- ordered In0.75Ga0.25Te0.5Se0.5 [No. 160], -2.4% biaxial strain in the (0001) plane: HSE06+D3 lattice constant a 4.013 Å, lattice constant c 53.06 Å, density 5.569 g/cm³, mean distance to the nearest neighbour 2.679 Å, shortest distance from Ga to its first shell of neighbours 2.543 Å, longest distance from Ga to its first shell of neighbours 2.629 Å
- HoFeO3 [Pnma]: r2SCAN lattice constant a 5.587 Å, lattice constant b 7.571 Å, lattice constant c 5.232 Å [measured: a = 5.591, b = 7.602, c = 5.278 Å (orthorhombic perovskite, 300 K, Pnma setting, powder X-ray diffraction, on the paper's own axes)]